Computed values

At the PBEsol+DMFT level, Co2AsO6 [P-31m] shows an electronic heat capacity coefficient γ of 39.258 mJ/(mol K²).
According to PBEsol+DMFT, dititanium carbide (Ti$_{2}$C) [P$\bar{3}$m1] has an electronic heat capacity coefficient γ of 4.905 mJ/(mol K²).
At the PBEsol+DMFT level, titanium(III) oxyfluoride (TiOF) [P4$_{1}$2$_{1}$2] shows an electronic heat capacity coefficient γ of 60.18 mJ/(mol K²).
At the PBEsol+DMFT level, MgScTiCSn [Pmmm] (+0.75% uniaxial strain along [010]) shows an electronic heat capacity coefficient γ of 9.130 mJ/(mol K²).
According to PBEsol+DMFT, Al$_{2}$Ti$_{5}$Mg [Cmmm] has an electronic heat capacity coefficient γ of 29.608 mJ/(mol K²).
As measured, Ni3B (Pnma) has a Sommerfeld coefficient of 11.2 mJ/(mol K²) (single crystal). At the PBEsol+DMFT level, trinickel boride (Ni$_{3}$B) [R$\bar{3}$c] shows an electronic heat capacity coefficient γ of 5.328 mJ/(mol K²).
At the PBEsol+DMFT level, MgCuZn2Se4 [I-42m] (+1% uniaxial strain along [100]) shows an electronic heat capacity coefficient γ of 9.952 mJ/(mol K²).
According to PBEsol+DMFT, a (11$\bar{2}$0)-oriented Al$_{4}$Co$_{3}$ surface [R3m] (5.4 Å thick film) has an electronic heat capacity coefficient γ of 76.23 mJ/(mol K²).
At the PBEsol+DMFT level, vanadium(IV) telluride (VTe$_{2}$) [R3m] (at a pressure of 1 GPa) shows an electronic heat capacity coefficient γ of 17.493 mJ/(mol K²).
At the PBEsol+DMFT level, NiPd$_{2}$ [I4/mmm] shows an electronic heat capacity coefficient γ of 32.46 mJ/(mol K²).
At the PBEsol+DMFT level, Fe$_{2}$MnGd$_{2}$ [Immm] (at a pressure of 7.5 GPa) shows an electronic heat capacity coefficient γ of 19.920 mJ/(mol K²).
According to PBEsol+DMFT, L12 Ni$_{3}$Ge has an electronic heat capacity coefficient γ of 7.856 mJ/(mol K²).
Experiment gives NbAs2 (C2/m) a Sommerfeld coefficient of 0.45 mJ/(mol K²) (from the specific heat, on a single crystal). At the PBEsol+DMFT level, NbAs2 [C2/m] shows an electronic heat capacity coefficient γ of 0.552 mJ/(mol K²).
According to PBEsol+DMFT, Cu$_{3}$NiCo$_{4}$ [R$\bar{3}$m] (-0.5% biaxial strain parallel to (10$\bar{1}$0)) has an electronic heat capacity coefficient γ of 128.56 mJ/(mol K²).
At the PBEsol+DMFT level, Ni$_{2}$PdRuB$_{2}$ [Fmm2] shows an electronic heat capacity coefficient γ of 8.766 mJ/(mol K²).
According to PBEsol+DMFT, NbTi$_{2}$Si$_{2}$ [P4/mbm] has an electronic heat capacity coefficient γ of 6.275 mJ/(mol K²).
At the PBEsol+DMFT level, IrRuGa$_{2}$ [Fm$\bar{3}$m] shows an electronic heat capacity coefficient γ of 2.680 mJ/(mol K²).
According to PBEsol+DMFT, CuAg$_{2}$Co$_{3}$ [C2/m] has an electronic heat capacity coefficient γ of 134.10 mJ/(mol K²).
At the PBEsol+DMFT level, GaFe$_{2}$Y$_{2}$ [Immm] shows an electronic heat capacity coefficient γ of 46.390 mJ/(mol K²).
At the PBEsol+DMFT level, Cu$_{3}$LaO$_{4}$ [Pm$\bar{3}$n] (at a pressure of 8 GPa) shows an electronic heat capacity coefficient γ of 10.880 mJ/(mol K²).
At the PBEsol+DMFT level, ZnAuNiSr [R3m] shows an electronic heat capacity coefficient γ of 4.652 mJ/(mol K²).
At the PBEsol+DMFT level, Al$_{2}$PdCuTa$_{2}$ [C2/m] shows an electronic heat capacity coefficient γ of 8.976 mJ/(mol K²).
At the PBEsol+DMFT level, V$_{2}$ZrN [Cmmm] (at a pressure of 15 GPa) shows an electronic heat capacity coefficient γ of 9.196 mJ/(mol K²).
At the PBEsol+DMFT level, Ni$_{4}$Pt$_{7}$ [P$\bar{1}$] shows an electronic heat capacity coefficient γ of 82.26 mJ/(mol K²).